[experimental] MgPSe3 (R-3, hexagonal axes, 30 atoms per cell, single crystal, single-crystal X-ray diffraction): unit-cell volume = 717.2 Å³
[experimental] BaCd (B2, Pm-3m, Z = 1): unit-cell volume = 74.78 Å³
[experimental] NbCoB2 (Pnma, Z = 4, diffraction): unit-cell volume = 155.6 Å³
[experimental] ThIrSi (I41md, Z = 4, polycrystal): unit-cell volume = 244.7 Å³
[experimental] CaH2C2O5 (P21/c, 80 atoms per cell, 293 K, diffraction): unit-cell volume = 878.4 Å³
[experimental] MgSnAu (F-43m, Z = 4, diffraction): unit-cell volume = 263.4 Å³
[experimental] Rb2NaBiF6 (cubic elpasolite, Fm-3m, 40 atoms per cell): unit-cell volume = 729.7 Å³
[experimental] DyCrO3 (orthorhombic perovskite, Pnma, Z = 4, ceramic, 300 K, Pbnm setting, synchrotron powder XRD): unit-cell volume = 221.2 Å³
[experimental] CaMoO4 (I41/a, Z = 4, 298 K, diffraction): unit-cell volume = 311.8 Å³
[experimental] MgO (Fm-3m, Z = 4, single crystal): unit-cell volume = 74.72 Å³
[experimental] Mg2SiO4 (γ, spinel type (ringwoodite), Fd-3m, Z = 8, single crystal): unit-cell volume = 524.6 Å³
[experimental] Co2Sc (C15 Cu2Mg type, Fd-3m, 24 atoms per cell): unit-cell volume = 331.5 Å³